Computed values

compound & symmetry & case & method & remark & result & experiment \\
\hline
copper zinc tin sulfide & P4̄2c, #112 & - & r²SCAN & - & ω_max 358 cm⁻¹; average phonon wavenumber 198 cm⁻¹; Debye temperature from the first moment of the phonon density of states 380 K; max. phononic bandgap width 71 cm⁻¹; zero-point energy correction 36.8 meV/atom; constant-volume specific heat capacity at 298 K 0.414 J g⁻¹ K⁻¹ & Cu2ZnSnS4 (I-4): Debye temperature 294 K (polycrystal, calorimetric, relaxation calorimetry) \\
ScMnNiPt & F4̄3m, #216 & - & PBEsol & - & mean atomic volume 14.8 A^3/atom & - \\
Sr5SnSe6 & C2/m & - & r2SCAN+rVV10 & - & mean Bader charge on strontium atoms 1.50 e; mean Bader charge on tin atoms 0.95 e; mean Bader charge on selenium atoms -1.41 e & - \\
CaMn2NAs & Cmcm & neutral Ca vacancy, 30-atom cell, from the pure elements & PBEsol & - & ΔE_f 4.04 eV & - \\
V₃Mo₆Cr₂ & C2/m, #12 & - & r²SCAN & - & V 3d PDOS at E_F (states/eV/V atom) 0.74; Mo 4d PDOS at E_F (states/eV/Mo atom) 0.37; Cr 3d PDOS at E_F (states/eV/Cr atom) 0.41 & - \\
Pd2SeS & Ama2 & - & r2SCAN+rVV10 & - & calculated bandgap 0.55 eV & - \\
Ce₂O(CN₂)₂ & C2/c, #15 & - & r²SCAN & - & calculated bandgap 0.82 eV & - \\
2H-molybdenum(IV) sulfide & P6₃/mmc, #194 & Ca_Mo & r2SCAN+rVV10 with HSE06 band edges & further charges may be stable & unpaired electron count at charge 0 2 & - \\
zinc manganese oxide & I4₁/a, #88 & - & r2SCAN+U shifted to the HSE06 gap & - & long-wavelength refractive index 2.19; optical dielectric constant 4.79; index of refraction n for 589 nm light 2.33; long-wavelength refractive-index anisotropy 0.222; double refraction for 589 nm light 0.251; direct absorption onset at α = 1 μm⁻¹ 2.60 eV & ZnMn2O4 (hetaerolite, I41/amd): refractive index 2.34 (at 589 nm, in the basal plane) \\
Ca4Cu & Pm-3m & - & HSE06 & - & ΔH_f 0.02 eV atom⁻¹ & - \\
SrInF₅(112̄) surface & C2/c, #15 & F-terminated, with F and F beneath & r²SCAN & - & outward relaxation of surface F atoms relative to the slab center -0.07 Å & - \\
ScGaHfO₅ & C2/m, #12 & - & r²SCAN & - & ρ_calc 5.53 g/cc; decomposition energy (negative if stable) 62 meV/atom; atomisation energy per atom 6.65 eV atom⁻¹ & - \\
Pu₅Ir₃ & I4/mcm, #140 & - & r²SCAN & - & maximum local spin magnetic moment μ_spin within a sphere 4.79 μ_B; energy of the most stable non-altermagnetic spin configuration with respect to the most stable altermagnetic one -47 meV per magnetic atom & - \\
Sr3SnAt2 & Immm & - & r2SCAN shifted to the HSE06 gap with spin–orbit coupling & - & long-wavelength refractive index 3.21; optical dielectric constant 10.3; index of refraction n for 589 nm light 2.96; long-wavelength refractive-index anisotropy 0.376; double refraction for 589 nm light 0.252; direct absorption onset at α = 1 μm⁻¹ 0.48 eV & - \\
Sn₅Se₇ & C2/m, #12 & gap: HSE06 & an index that was given by hand & with an index that was given by hand & reticle-induced offset in best focus between two pitches 7.0 nm; layer thickness d (OD = 3, λ = 193 nm) 54 nm; dense-line contrast of the mask 95.0 %; film refractive index at 193 nm 1.70; imaginary part of the film's refractive index at 193 nm 1.99 & - \\
ZnC2S2O6F6 & R-3 & - & r2SCAN+rVV10 & without LO-TO splitting & highest-frequency Γ mode without LO–TO splitting 1219 cm⁻¹ & - \\
SrAuZnGa2 & I-4m2 & - & rVV10 & - & mean atomic volume 22.0 A^3/atom & - \\
YGe(010)/SrO(100) & - & - & r2SCAN+rVV10 with HSE06 band edges & this method failed a lab check: a barrier's change between two metals on one substrate & n-type SBH 0.647 eV; p-type SBH 4.13 eV & - \\
Sr₃Pt₂Bi₄ & C2/m, #12 & - & r2SCAN+rVV10 & - & C_abs/V of a small sphere in water (400–700 nm) 18 μm²/μm³; C_abs/V of a small sphere in water (700–1350 nm) 5.5 μm²/μm³ & - \\
CaIn(BO₃)₂ & R3̄, #148 & - & r²SCAN & - & worst-axis ρ_0λ 578 ×10⁻¹⁶ Ω m²; spin polarization P of the electric current -100 % & - \\
InIrF₆ & C2/m, #12 & - & r2SCAN+rVV10 shifted to the HSE06 gap & - & refractive index along the b axis at 589 nm 1.62; refractive index for 589 nm light polarised at an angle of 37° to the a-axis 1.68; n(589 nm) at 49° from c 1.78 & - \\
film of rhombohedral Ga₂O₃(101̄1) on BP(110) & - & - & r2SCAN+rVV10 with HSE06 band edges & - & valence band offset ΔE_v (positive if lower in BP) -3.72 eV; conduction band offset ΔE_c (positive if lower in BP) -1.03 eV & - \\
Ba3Zr2TiO9 & P-3m1 & electrons & HSE06 with spin–orbit coupling & - & (PF/τ)_max (300 K, abs(S) ≥ 100 μV/K) 19 ×10¹⁰ W/(m K² s) & - \\
NaLiTe & P4₂/mmc, #131 & - & SCAN+rVV10 & - & ΔH_f -1.07 eV atom⁻¹ & - \\
Rb₂NaGdF₆ & Fm3̄m, #225 & - & r²SCAN & - & stiffness coefficient c11 80.7 GPa; stiffness coefficient c12 19.5 GPa; stiffness coefficient c44 16.6 GPa & - \\
CaLa₂MgFe & P4/mmm, #123 & - & r²SCAN & - & mean Bader charge on calcium atoms 0.95 e; mean Bader charge on lanthanum atoms 0.55 e; mean Bader charge on magnesium atoms 0.76 e; mean Bader charge on iron atoms -2.62 e & - \\
AcTiTaO₆ & C2, #5 & - & r2SCAN shifted to the HSE06 gap & - & direct absorption onset at α = 1 μm⁻¹ 5.34 eV; calculated absorption onset relative to the band gap 0.15 eV; direct absorption onset at α = 10 μm⁻¹ 5.44 eV; α at 589 nm (direct transitions only) 0.00 per μm; ideal solar cell efficiency η (thickness L = 0.5 μm, direct absorption) 0.0 % & - \\
RbMo₆Se₇ & R3̄, #148 & - & r²SCAN & - & shear modulus μ 14.2 GPa; elastic modulus 37.3 GPa; Poisson's coefficient ν 0.32; ρ_calc 5.99 g/cc; bulk modulus B 30.3 GPa; universal elastic anisotropy index 3.5 & - \\
ScInN₂ & P4/nmm, #129 & - & r²SCAN & - & effective mass of electrons 0.35 m₀ & - \\
Ta3In & P4/mmm & - & HSE12s & - & lowest q = 0 optical phonon frequency ν_opt (minus sign if imaginary) 114.2 cm⁻¹ & - \\
GaAlSb₂ & P4̄m2, #115 & - & r2SCAN+rVV10 & - & mean atomic volume 28.8 A^3/atom & - \\
GeSe₁.₂₅S₀.₇₅ & Fdd2, #43 & statistically disordered mixed crystal & HSE06 & - & calculated band-gap energy (incl. SOC) 2.73 eV & - \\